## H12AuC4N (P4/nmm, 36 atoms per cell, 93 K, diffraction)
Measured results
cell volume V: 313.7 Å³, or 8.71 Å³ per atom

## PtCCl2O (P42/m, 20 atoms per cell, diffraction)
Measured results
cell volume V: 440.8 Å³, or 22.04 Å³ per atom

## BeNi (CsCl type (B2), Pm-3m, 2 atoms per cell)
Measured results
cell volume V: 18.11 Å³, or 9.05 Å³ per atom

## La2Si2O7 (P-1, 44 atoms per cell, diffraction)
Measured results
cell volume V: 579.4 Å³, or 13.17 Å³ per atom

## Nd2O2Se (hexagonal La2O3 type, P-3m1, 5 atoms per cell)
Measured results
cell volume V: 95.58 Å³, or 19.12 Å³ per atom

## MgH7C3NO7 (P212121, Z = 4, 293 K, diffraction)
Measured results
cell volume V: 769.7 Å³, or 10.13 Å³ per atom

## CaGa2 (AlB2 type, P6/mmm, Z = 1)
Measured results
cell volume V: 69.53 Å³, or 23.18 Å³ per atom

## BaTiO3 (R3m, hexagonal axes, 15 atoms per cell, diffraction)
Measured results
cell volume V: 192.5 Å³, or 12.83 Å³ per atom

## PrCoSi (PbFCl type, P4/nmm, Z = 2)
Measured results
cell volume V: 112.9 Å³, or 18.82 Å³ per atom

## C3H12BN (R3m, hexagonal axes, Z = 3, single crystal, 150 K, single-crystal X-ray diffraction)
Measured results
cell volume V: 420.6 Å³, or 8.25 Å³ per atom

## Cs2KMnF6 (Fm-3m, Z = 4, single crystal, single-crystal X-ray diffraction)
Measured results
cell volume V: 745.4 Å³, or 18.64 Å³ per atom

## Ca3SiO5 (R, R3m, hexagonal axes, 81 atoms per cell, single crystal, 1473 K, single-crystal X-ray diffraction)
Measured results
cell volume V: 1128 Å³, or 13.93 Å³ per atom

## KFe3(OH)6(SO4)2 (jarosite, R-3m, hexagonal axes, 78 atoms per cell)
Measured results
cell volume V: 789.8 Å³, or 10.13 Å³ per atom

## C13H12Cl2N2OZn (P-1, 62 atoms per cell, 293 K, diffraction)
Measured results
cell volume V: 734.9 Å³, or 11.85 Å³ per atom

## K2PtCl6 (Fm-3m, Z = 4, 293 K, diffraction)
Measured results
cell volume V: 924.9 Å³, or 25.69 Å³ per atom

## Fe3O4 (spinel, Fd-3m, Z = 8, 293 K)
Measured results
cell volume V: 590.6 Å³, or 10.55 Å³ per atom